First-principles data

r2SCAN gives BaO6OsY (space group P312) a volume of 17 Å³ per atom.
r2SCAN gives a largely disordered HfPt/a-ZrO2 stack, interfacial oxygen 7 nm⁻² (remark: a learned potential made the glass) a work function of the parted electrode of 4.513 eV.
r2SCAN+U predicts that scheelite-type O4PbW has a bulk modulus of 76 GPa. Experiment gives it a bulk modulus of 66 GPa (powder, equation of state fitted to measured pressure-volume data).
r2SCAN+rVV10 predicts that OPb (space group I4/m) has a shear modulus of 7.3 GPa, a Young's modulus of 19.8 GPa, a Poisson ratio of 0.35, a density of 8.26 g/cm³, a hydrostatic bulk modulus of 20.1 GPa and a universal anisotropy index of 16. In the lab, OPb (massicot, Pbcm) shows a bulk modulus of 23 GPa (isothermal). In the lab, OPb (phase not stated) shows a density of 9.53 g/cm³ (specific gravity; yellow lead oxide, sold as litharge).
HSE06 predicts that Ga_As[0] (site 1 of 3) in AlAs3Ga7N5 (space group Cm) (32-atom simulation cell) has a density of states within about 0.4 eV of the Fermi level of 0.068 states/eV per atom.
vdW-DF2 predicts that BaMn2Ge2 (space group I4/mmm) (spins alternating (100) planes) has a magnetic moment of 0.0 μB per atom.
r2SCAN gives Cu6Ga6Hf (space group Immm) a field gradient Vzz (Hf) of 3.93 ×10²¹ V/m², a field gradient's asymmetry (Hf) of 0.89, a quadrupole coupling size (Hf) of 320 MHz and a highest NQR line (Hf) of 62.8 MHz.
r2SCAN gives Ga2PtY5 (space group I4/mcm) a resistivity times mean free path along worst axis of 44.7 ×10⁻¹⁶ Ω m².